Calculated properties

We ran r²SCAN on Ir₂HfAl (I4/mmm) and found that its superconducting temperature at other mu star (0.10) is 0.00 K and its superconducting temperature at other mu star (0.16) is 0.00 K.
We ran HSE06 on As on Si's site next to Mg on Si's site in alpha-quartz SiO2 (P3221) (remark: As_Si–Mg_Si(-3) has rearranged away from the named sites; the host may rearrange around As_Si–Mg_Si(-3); As_Si–Mg_Si(-3) may not be converged) and found that its net spin moment (charge -3) is 0 μB.
We ran r²SCAN on Ti₅GaSi₂ (I4/mcm) and found that its mean Bader basin volume (Ti) is 12.3 Å³, its mean Bader basin volume (Ga) is 23.3 Å³ and its mean Bader basin volume (Si) is 20.7 Å³.
We ran HSE06 on Rb₃LiTi₇O₁₆ (P1) and found that its calculated least direct gap is 4.62 eV and its calculated band gap with spin-orbit coupling is 4.57 eV.
We ran r²SCAN on the (101) inverse spinel CuGa₂O₄ surface (Imma) (terminated by half a plane of Cu, with Ga beneath) and found that its empty surface states below conduction bottom is 0.81 eV and its tensile surface stress averaged over directions is -1.1 N/m.
We ran optB86b-vdW on CuAl₂O₄ (Fd-3m) and found that its lattice constant a is 8.120 Å. Experimentally, CuAl2O4 (Fd-3m) has a = 8.086 Å (cubic spinel, 298 K).
We ran r²SCAN on Zr₆FeSe₂ (Pnnm) and found that its states at the Fermi level per eV per atom of its element (Zr 4d) is 0.79, its states at the Fermi level per eV per atom of its element (Fe 3d) is 0.63 and its states at the Fermi level per eV per atom of its element (Se 4p) is 0.062.
When rock-salt NaF (biaxial ε∥ = +0.8%, (001) plane) is calculated with PBEsol, the lowest optical phonon at the zone centre (negative if imaginary) is 229.1 cm⁻¹, the mean electronic relative permittivity is 1.880, the long-wavelength refractive index (mean over directions) is 1.371 and the birefringence (extraordinary less ordinary index) is -0.002. Experimentally, unstrained NaF (Fm-3m) has an electronic permittivity of 1.74 and a refractive index of 1.32 (average index).
We ran r²SCAN on Ba₃Al₂SnSi (Imm2) and found that its field gradient Vzz (Sn) is -3.76 ×10²¹ V/m², its field gradient's asymmetry (Sn) is 0.56, its field gradient Vzz (Si) is 1.39 ×10²¹ V/m² and its field gradient's asymmetry (Si) is 0.43.
We ran rVV10 on Ta₂CrTe₆ (C2/m) and found that its formation energy is -0.2 eV/atom.
When La4CuGa3 (P4/mmm) is calculated with r²SCAN (remark: metallic, and in good metals electrons carry most of the heat), the bulk over shear modulus is 2.07, the longitudinal sound speed is 3.72 km/s, the transverse sound speed is 2.02 km/s, the mean sound speed is 2.25 km/s, the Debye temperature is 226 K and the minimum lattice thermal conductivity is 0.49 W/(m K).
When the VNi₃/AlN(0001) interface is calculated with r²SCAN, the interface energy is 2.81 J/m².